Compound & Space group & Method & Linear specific heat coefficient at the r2SCAN level [mJ/(mol K²)] & experiment \\
\hline
C40 TaSi₂ & - & r²SCAN with the coupling to phonons & 2.92 & Sommerfeld coefficient 3.21 mJ/(mol K²) (low-temperature specific heat) \\
ReMo & P4₂/mmc, tetragonal & r²SCAN with the coupling to phonons & 10.05 & Mo0.5Re0.5 (alloy, bcc, Im-3m): Sommerfeld coefficient 4.4 mJ/(mol K²) (heat capacity) \\
orthorhombic RuB₂ & - & r²SCAN with the coupling to phonons & 1.77 & Sommerfeld coefficient 1.65 mJ/(mol K²) (from 0.085 to 3 K, from the heat capacity, on a polycrystal) \\
CuLaSb₂ & P4/nmm, tetragonal & r²SCAN with the coupling to phonons & 5.78 & Sommerfeld coefficient 4.64 mJ/(mol K²) (by relaxation calorimetry, on a single crystal) \\